AuInBi in F-43m | r2SCAN meta-GGA | density: 10.82 g/cm³ | energy above competing phases: 117 meV/atom | cohesive energy: 2.77 eV/atom | states at Fermi level: 0.58 per eV per atom
Pd3In in Pmmn | DFT-LDA | energy of formation: -0.47 eV per atom [experimental value: Pd3In (I4/mmm): formation enthalpy = -212.6 kJ/mol (powder, 320 K, liquid-tin solution calorimetry)]
TaNbC2 in P-6m2 | DFT (PBEsol) (remark: without LO-TO splitting) | top optical phonon: 695 cm⁻¹
CrTcCl6 in R-3 | r2SCAN+rVV10 | density: 3.65 g/cm³ | energy above competing phases: 77 meV/atom | cohesive energy: 3.49 eV/atom | states at Fermi level: 0.29 per eV per atom